Simulation summary

crystal & space group & system & experiment & functional & remark & result \\
\hline
α-germanium selenide & - & - & thermal conductivity = 2.5 W/(m K) (300 K), thermal conductivity = 1.8 W/(m K) (polycrystal, 300 K) & r2SCAN+rVV10 & - & lattice thermal conductivity κ$_a$ at 300 K from r2SCAN BTE calculations 1.40 W/(m·K); phonon thermal conductivity along b at 300 K from r²SCAN Boltzmann transport calculations 9.00 W/(m·K); c-axis lattice thermal conductivity at 300 K from the Boltzmann transport equation with r2SCAN 3.64 W/(m·K); mean free path above which phonons carry half of the heat at 300 K (Boltzmann transport, r²SCAN) 23.9 nm; Tr(κ$_L$)/3 of the isotopically pure material at 300 K (BTE, r2SCAN functional) 4.93 W/(m·K); fractional four-phonon contribution to the inverse lifetime of heat-carrying phonons at 300 K from Boltzmann transport theory at the r2SCAN level 12.2 % \\
AgNiSr$_2$ & P6$_3$/mmc & - & - & MACE-MPA-0 (machine-learned potential) & - & volume 33.7 Å³/atom \\
YPd3S4 & Pm-3n & - & - & DFT-r2SCAN & - & L* 69; redness (a*) 4; b* coordinate in CIELAB colour space 2; CIELAB chroma C* 5 \\
KNa2YSi6O15 & Imma & at 600 K & - & DFT-r2SCAN & - & percentage ratio of third-order to harmonic forces under classical thermal sampling 20; percentage contribution of tunneling to thermal conductivity 55 \\
MgNaRbSe$_2$ & I$\bar{4}$m2 & - & - & PET-OMat-S (machine-learned potential) & - & lowest zone-center optical phonon frequency (negative if imaginary) 31.06 1/cm \\
AgRbSe$_4$ & P2$_1$2$_1$2$_1$ & Sb-on-Se substitution, site 4a: 0.14 0.36 0.82 & - & r2SCAN+rVV10 with HSE06 band edges & - & number of unpaired spins in charge state +1 0.00; number of unpaired spins in charge state 0 1; number of unpaired spins in charge state -1 0.00 \\
Nb$_4$Ta$_3$Hf & P4/mmm & - & - & DFT-PBEsol & without LO-TO splitting & highest optical phonon frequency at Γ 189 1/cm \\
MoNb$_2$Ta & P4/mmm & - & - & DFT-r2SCAN & - & total DOS at the Fermi energy calculated with SOC 1.04 per eV per atom \\